Simulation summary

Calculations on LiPt₃ in I4/mmm, tetragonal with DFT-r2SCAN yield a volume of 14.4 Å³/atom.

Calculations on TaCrGa in Imma, orthorhombic with DFT-r2SCAN yield an unsigned on-site spin magnetic moment (Cr, w/ SOC) of 2.25 μB.

With DFT-r2SCAN, we obtain for CaY2In in P4/mmm a calcium 3d density of states at the Fermi energy per eV per calcium atom of 0.23, an yttrium 4d density of states at the Fermi energy per eV per yttrium atom of 0.81, an indium 5s density of states at the Fermi energy per eV per indium atom of 0.004 and an indium 5p density of states at the Fermi energy per eV per indium atom of 0.21.

With DFT-r2SCAN, we obtain for Ti4AuAlC2 in P-6m2 an ε2 at 0.5 eV excluding the intraband (Drude) term of 43, an ε2 at 0.75 eV excluding the intraband (Drude) term of 44, an ε2 at 1 eV excluding the intraband (Drude) term of 45, an ε2 at 1.25 eV excluding the intraband (Drude) term of 24, an ε2 at 1.5 eV excluding the intraband (Drude) term of 23 and an ε2 at 2 eV excluding the intraband (Drude) term of 15.

Calculations on the CuC₂S₂O₆F₆ bilayer with r2SCAN+rVV10 (remark: this method failed a lab check: normal stiffness) yield an interlayer normal stiffness of 50.2 GPa/nm.

With DFT-r2SCAN, we obtain for BaIr₂GaP in I4mm, tetragonal a DOS at EF with SOC of 0.21 per eV per atom.

Calculations on ordered In₀.₇₅Ga₀.₂₅Se₀.₇₅S₀.₂₅ in Cm, monoclinic (under biaxial strain of +2% in the (100) plane) with DFT-PBEsol yield a calculated VBM–CBM gap of 0.22 eV.

With DFT-r2SCAN, we obtain for HfNiRhZn in I4̄m2, tetragonal a 450 nm reflectance of 45 %, a 550 nm reflectance of 48 %, a 633 nm reflectance of 53 % and a 650 nm reflectance of 55 %.

Calculations on an Al-for-Ge substitution in argutite (germanium(IV) oxide) (defect formation energy minimized over growth conditions) with r2SCAN with HSE06 band edges (remark: further charges may be stable) yield an energy of defect formation with the Fermi level at the gap centre of 0.32 eV.

With DFT-r2SCAN, we obtain for Sr₂Zn₃AlGe₄ in P4̄m2, tetragonal an electric field gradient (EFG) Vzz at strontium nuclei of 1.45 ×10²¹ V/m², an asymmetry parameter of the electric field gradient at Sr of 0.20, a Sr quadrupolar coupling magnitude of 10.7 MHz, a highest Sr NQR frequency of 1.77 MHz, an electric field gradient (EFG) Vzz at aluminum nuclei of -1.24 ×10²¹ V/m² and an asymmetry parameter of the electric field gradient at Al of 0.00.

Calculations on Ag2ZrCl6 in R-3 (+2% biaxial strain in the (0001) plane, other dimensions held) with r2SCAN+D3(BJ) yield a lowest optical-branch frequency at the BZ center (negative for an imaginary mode) of 29.99 cm⁻¹.

Calculations on MnSn₂F₆ in C2/c, monoclinic with r2SCAN+U yield a modulus of rigidity of 11.0 GPa, a modulus of elasticity of 25.0 GPa, a transverse contraction ratio of 0.14, a volumetric mass density of 4.15 g/cm³, a bulk modulus under hydrostatic loading of 11.1 GPa and a universal anisotropy index (5G_V/GR + KV/KR − 6) of 0.57.

With DFT-HSE06, we obtain for CuCdAlS3 in C2221 a calculated Eg (direct) of 2.43 eV, a calculated band gap including spin-orbit coupling of 2.41 eV, a volumetric mass density of 3.98 g/cm³ and an energy relative to the most stable decomposition products of 20 meV per atom.

With r2SCAN+SOC, we obtain for a neutral Ta vacancy in TaMo7 in P4/mmm (32-atom cell) a N(E) within ~0.4 eV of EF of 0.575 states/eV per atom.

Calculations on amorphous C (3.464 g/cc) with r2SCAN+rVV10 (remark: a learned potential made the glass; the glass is under strong stress) yield a pressure of 18.0 GPa.

With DFT-r2SCAN, we obtain for Co₃Ge in Pm3̄m, cubic an enthalpy of formation of 0.06 eV/atom.

With DD-RSH-CAM, we obtain for Li on Sr's site in SrCa2O3 in P-3m1 (remark: further charges may be stable) an acceptor ionization energy (1−/0) of 1.84 eV and an E_CBM - E(1−/0) of 4.82 eV.

In the lab, Pb2SiO4 (C2) shows a volume of 16.01 Å³/atom (diffraction). With DFT-r2SCAN, we obtain for dilead silicate in P1̄, triclinic a volume of 16.1 Å³/atom.

With DFT-r2SCAN, we obtain for TlLuNb₆Cl₁₈ in R3, rhombohedral an E_above_hull of 0.0 meV per atom, a cohesive energy (E_coh) of 4.33 eV/atom, a volumetric mass density of 4.08 g/cm³ and an E_form (SOC) of -1.695 eV/atom.

With r2SCAN+rVV10, we obtain for Ba₃InS₄Cl in I4/mcm, tetragonal a modulus of rigidity of 25.6 GPa, a modulus of elasticity of 64.2 GPa, a transverse contraction ratio of 0.26, a volumetric mass density of 4.57 g/cm³, a bulk modulus under hydrostatic loading of 43.5 GPa and a universal anisotropy index (5G_V/GR + KV/KR − 6) of 0.14.

Calculations on Ti₂IrPd₂PtAl₂ in P4̄m2, tetragonal with DFT-r2SCAN yield a platinum 5d occupation number per atom of 9.0, an occupied Pt 5d band center relative to the Fermi level of -4.35 eV, an aluminum 3p occupation number per atom of 2.4 and an occupied Al 3p band center relative to the Fermi level of -4.07 eV.

As measured, W on C (graphite) has a work of adhesion of 0.014 J/m² (in dry N2, not clean surfaces in vacuum; DMT contact model, AFM colloidal probe pull-off). Calculations on W(110) on C(110) (diamond structure) with r2SCAN+rVV10 (remark: this method failed its lab check) yield an ideal work of separation (W_sep) of 5.70 J/m^2, a W_adh (upper limit 2 × metal surface energy) of 5.70 J/m^2 and a contact angle θ of 63 °.

With DFT-r2SCAN, we obtain for Na₂DyIO₆ in P2₁/c, monoclinic a volume of 12.6 Å³/atom.

Calculations on gallium orthoniobate in C2/m, monoclinic (+1.5% equibiaxial strain in (001), other strain components zero) with DFT-HSE06 yield a calculated lowest direct band-gap energy E_dir of 5.297 eV.